When the barium zinc aluminum germanide Ba₂ZnAlGe₂ (P6̄m2) is calculated with PBE, the mass per unit volume is 4.98 g cm⁻³, the formation energy with respect to competing phases is 3 meV atom⁻¹, the cohesive energy of the solid is 3.12 eV atom⁻¹ and the N(EF) is 0.49 per eV per atom.
In experiments on GeS0.5Se0.5 (alloy, Pnma), the band gap is 1.38 eV (polarised absorption and photoreflectance). When ordered GeS₀.₅Se₀.₅ (Pmc2₁) is calculated with GW (G₀W₀@PBE), the calculated energy band gap is 1.20 eV.